Computed values

compound, space group, case, experimental value, theory, remark, atomic volume [Å3/atom]
RuFeIr4, Pmmm, -, -, MACE-MPA-0 (machine-learned potential), -, 14
In2Ga2Sb3As, P3m1, -, -, r2SCAN meta-GGA, -, 30
TaNbN, P4/nmm, -, -, optPBE-vdW, -, 13
CaMn2As2, P-3m1, (0001) in-plane biaxial strain of +3%, -, HSE06 hybrid DFT, not the ground state, 24
CaLa6Rh4, P1, -, -, r2SCAN meta-GGA, -, 28
B5N2P2As, I-4m2, -3% uniaxial strain along [001], -, DFT (PBEsol), -, 9
Li2Si2O5, P21/c, -, "Li2Si2O5 (Ccc2): volume = 11.23 Å³/atom (293 K, diffraction)", r2SCAN meta-GGA, -, 11
Co2Be2H, P4/mmm, -, -, r2SCAN meta-GGA, -, 7
CaMnFeSi2, I-4m2, -, -, r2SCAN meta-GGA, -, 16
AgAl4, R-3m, -, -, EAM (force field), -, 17
Cu2ZnSnS4, Pmn21, +2.4% biaxial strain in the (010) plane, "unstrained Cu2ZnSnS4 (I-4): volume = 20.02 Å³/atom (293 K, diffraction)", HSE06 hybrid DFT, -, 21
HfZrZnN, Amm2, superlattice with 1/1 periodicity, -, DFT (PBEsol), -, 15
RTP (RbTiO(PO4)), -, -, "volume = 13.91 Å³/atom (293 K, diffraction)", r2SCAN meta-GGA, -, 14
ScGaTa2O8, Cm, -, -, r2SCAN meta-GGA, -, 13
NaCu2VO4, I-42m, -, -, r²SCAN+U, -, 12
ZrTa3W4, Im-3m, -, -, r2SCAN meta-GGA, -, 17